MgIn4Te4 [P-3m1] was studied in r2SCAN+rVV10, where its V/N equals 29 Å^3/atom. Li4FeH6 [Im-3m] was studied in DFT (r2SCAN), where its V/N equals 9 Å^3/atom. Within DFT (PBEsol), ScMo5 [C2/m] (-1.5% (001) biaxial strain) is found to have a V/N of 16 Å^3/atom. C5H4AgF3N2O3S [C2/c] was studied in r2SCAN+rVV10, where its V/N equals 11 Å^3/atom. Rb2YBiS4 [P2/m] (P = 4 GPa) was studied in DFT (r2SCAN), where its V/N equals 26 Å^3/atom. Fr2Ga2As2Se [C2/m] was studied in r2SCAN+rVV10, where its V/N equals 32 Å^3/atom. TaNb11 [Immm] was studied in GFN1-xTB (tight binding), where its V/N equals 19 Å^3/atom. Within HSE06+D3, zincblende AlN is found to have a V/N of 10 Å^3/atom. Experiment gives AlN (P63mc) a volume of 10.43 Å³/atom (diffraction). Within rev-vdW-DF2, WTi3S7Te [Pm] is found to have a V/N of 20 Å^3/atom. Within HSE06+D3(BJ), NbTe2 [P-6m2] is found to have a V/N of 24 Å^3/atom. Measurements on NbTe2 (C2/m) find a volume of 26.20 Å³/atom (diffraction). Within optB88-vdW, HfS2 [C2/m] is found to have a V/N of 22 Å^3/atom. Tm4Ir7Ge6 [Im-3m] was studied in DFT (r2SCAN), where its V/N equals 17 Å^3/atom. Li2MgPd4Si [R-3m] was studied in DFT (r2SCAN), where its V/N equals 14 Å^3/atom. Within PET-MAD-S 1.6+D3(BJ) (machine-learned potential), CuBiW2O8 [P1] (P = 10 GPa) is found to have a V/N of 11 Å^3/atom. Experimentally, CuBiW2O8 (P1) at ambient pressure has a volume of 13.12 Å³/atom (diffraction). V4Co4Zn3Cu [I4mm] was studied in DFT (PBEsol), where its V/N equals 12 Å^3/atom. Within hybrid DFT (HSE06), stannite-type Cu2ZnSnSe4 is found to have a V/N of 23 Å^3/atom. When it is measured, the volume is 22.93 Å³/atom (diffraction). Within DFT (PBEsol), MgCuP [P4/nmm] is found to have a V/N of 15 Å^3/atom. Within r2SCAN+U+rVV10, FrMnCl3 [P63/mmc] is found to have a V/N of 29 Å^3/atom. Cu3CS4 [I-42m] was studied in r2SCAN+D3(BJ), where its V/N equals 15 Å^3/atom. Within SG4, HfTa2C [Cmmm] (+3% strain applied along the [100] axis) is found to have a V/N of 16 Å^3/atom. Within r2SCAN+U, Pb2UF8 [I4/mmm] is found to have a V/N of 18 Å^3/atom. Within r2SCAN+U+rVV10, CsTlNiBr6 [P312] is found to have a V/N of 37 Å^3/atom. Within DFT (PBEsol), ordered Mg0.25Hg0.5Zn0.25Te [P-4m2] (-0.5% strain applied along the [001] axis) is found to have a V/N of 32 Å^3/atom. Th2N2Se [P-3m1] was studied in DFT (r2SCAN), where its V/N equals 20 Å^3/atom. Within DFT (r2SCAN), Ti3Si [Pmmn] is found to have a V/N of 15 Å^3/atom. Pd2AgZn [Fm-3m] (P = 4 GPa) was studied in DFT (r2SCAN), where its V/N equals 15 Å^3/atom. Within DFT (r2SCAN), Y2WCrC3 [Cm] is found to have a V/N of 14 Å^3/atom. Within hybrid DFT (HSE06), hexagonal Sc3In [P63/mmc] is found to have a V/N of 23 Å^3/atom. In the lab, it shows a volume of 23.13 Å³/atom (diffraction). Within DFT (r2SCAN), Ca2Mg3Au2Al [Cm] is found to have a V/N of 23 Å^3/atom. ordered Cd0.8Zn0.2Se [I-4] was studied in SevenNet-l3i5+D3(BJ) (machine-learned potential), where its V/N equals 27 Å^3/atom. Ba3IrC4 [C2/m] was studied in DFT (r2SCAN), where its V/N equals 22 Å^3/atom. Zn3SeTe2 [I-4m2] was studied in DFT (r2SCAN), where its V/N equals 26 Å^3/atom.